r²SCAN gives AuLuSb (P63/mmc) a density of 11.44 g/cm³, an energy above competing phases of 34 meV/atom, a cohesive energy of 4.27 eV/atom and a states at Fermi level of 0.05 per eV per atom.

derived from HSE06 and from r²SCAN's bands fitted to HSE06's (with spin-orbit coupling) gives ordered inverse spinel Mg2O4Sn (P4122) (temperature: 300, bands: hse06, carriers: electrons, doping: 19) a calculated band gap with spin-orbit coupling of 4.81 eV.

PET-OMAD-S (machine-learned potential) gives palladinite (OPd) a bulk modulus of 167 GPa.

PET-OMAD-S (machine-learned potential) predicts that body-centered cubic Ta (at 12 GPa) has a bulk modulus of 220 GPa. Experimentally, Ta (Im-3m) at ambient pressure has a bulk modulus of 200 GPa.

HSE predicts that CuF6Ta (I4/m) has a calculated least direct gap of 2.87 eV.

r²SCAN gives ZrIrBe (P-62m) a density of 11.22 g/cm³, a cohesive energy of 6.38 eV/atom and a states at Fermi level of 0.45 per eV per atom.

r²SCAN gives NaHgPO4 (Cmcm) a volume of 12.9 Å³/atom.

r²SCAN+rVV10 gives HgHfS3 (C2/m) (remark: without LO-TO splitting) a top optical phonon of 411 cm-1.

r²SCAN gives Ga2S3 (R-3m) an electronic permittivity of 8.38. Experiment gives Ga2S3 (γ, F-43m) an electronic permittivity of 5.8 (298 K, infrared reflectivity).

GGA-PBE gives BrCu (P63mc) (on the lattice of CuCl) a hole mass (harmonic mean over directions) of 0.513 m_e. In experiments on unstrained BrCu (F-43m), the hole mass is 1.4 m_e.

r²SCAN predicts that a (10-10)-oriented wurtzite GaN surface (11.0 Å film) (remark: doubtful: it includes the strain energy of another functional's geometry) has a surface energy of 1.88 J/m2.

r²SCAN predicts that Pt5Cu4Sb (P-1) has an energy of formation of -0.23 eV/atom.

r²SCAN+rVV10 gives C2HgN2Ni (C2) a net moment of 0.00 μB/atom.

r²SCAN predicts that C5HfTa4 (I4/m) has a shear modulus of 226 GPa and a Young's modulus of 550 GPa. When Ta0.8Hf0.2C (alloy, Fm-3m) is measured, the Young's modulus is 484 GPa (nanoindentation).

HSE predicts that BrLuSe (Pmmn) has a calculated least direct gap of 3.12 eV.

GGA-PBEsol gives rock-salt SbSc (-1% biaxial strain in the (110) plane) a lowest optical phonon at the zone centre (negative if imaginary) of 220.4 cm⁻¹, an electron-phonon coupling constant λ of 0.116 and an electrons' mean free path at 300 K of 25.79 nm.

r²SCAN predicts that Lu2PbPd2 (P4/mbm) has a density of 12.02 g/cm³, a cohesive energy of 4.80 eV/atom and a states at Fermi level of 0.517 per eV per atom.

vdW-DF-cx gives Ge5Te4I2 (Cm) an exfoliation energy of 16.1 meV/Å².

r²SCAN predicts that AgBiS3Sn (Pmn21) has a volume of 27.5 Å³/atom.

PW91 gives As2W (C2/m) (-2.4% biaxial strain in the (010) plane) a calculated band gap of 0.00 eV.

r²SCAN gives CdLaPd (P-62m) a phonon-limited resistivity at 300 K along the best direction in r2SCAN of 35.66 μΩ cm.

r²SCAN+rVV10 predicts that C6Ca (P63/mmc) (no spin) has a volume of 10.3 Å³/atom.

DD-RSH-CAM with spin-orbit coupling predicts that I2Mg2Po (R-3m) has a calculated excess of the least direct gap over the band gap by DD-RSH-CAM of 1.01 eV.

r²SCAN gives rock-salt NZr (Fm-3m) a density of states within about 0.4 eV of the Fermi level of 0.313 states/eV per atom.

HSE predicts that BeBrCl (Cmmm) has a calculated band gap of 6.78 eV.

r²SCAN with spin-orbit coupling predicts that O5Pb2W (Cc) has a band gap with spin-orbit coupling in r2SCAN of 2.61 eV. Experimentally, O5Pb2W (C2/m) has an optical gap of 3.9 eV (at an unstated temperature, by ultraviolet and visible reflectance, on a powder).

spin-polarised G0W0 from r²SCAN (with PBE+U's spin-orbit coupling added) gives O'3-NaNiO2 (C2/m) (start: r²SCAN) a band gap by G0W0 from r2SCAN with spin-orbit coupling of 1.13 eV, a splitting of the conduction edge between the spins by G0W0 from r2SCAN with spin-orbit coupling of 0.00 eV and a margin from the conduction edge up to the lowest empty d level by G0W0 from r2SCAN with spin-orbit coupling of 0.00 eV.

r²SCAN+U predicts that perovskite O3TiY (Pnma) has a largest atomic moment of 0.68 μB, a magnetisation of 0.20 T and a lead of parallel spins over the best other order of 5 meV per magnetic atom. Measurements on it find an ordered moment of 0.77 μB (powder, for Ti, low temperature, neutron diffraction) and a saturation moment per atom of 0.168 μB (orthorhombic GdFeO3-type perovskite, single crystal, 5 K, SQUID magnetometry).

PET-MAD-S 1.6 (machine-learned potential) predicts that CaCu5-type LaCu5 (P6/mmm) has an energy of formation of -0.16 eV/atom. Experiment gives it a formation enthalpy of -75.7 kJ/mol (298 K).

GGA-PBEsol predicts that zinc-blende Si0.5Ge0.5 has a mean electron mass of 0.26 m_e.

r²SCAN+rVV10 gives zinc-blende HgTe a density of 7.84 g/cm³, an energy above competing phases of -161 meV/atom, a cohesive energy of 1.78 eV/atom and a states at Fermi level of 0.00 per eV per atom. Experimentally, it has a density of 8120 kg/m³ (cubic) and a cohesive energy of 1.6 eV per atom (298 K).

r²SCAN predicts that P2RbRu2 (I4/mmm) has a volume of 21.5 Å³/atom.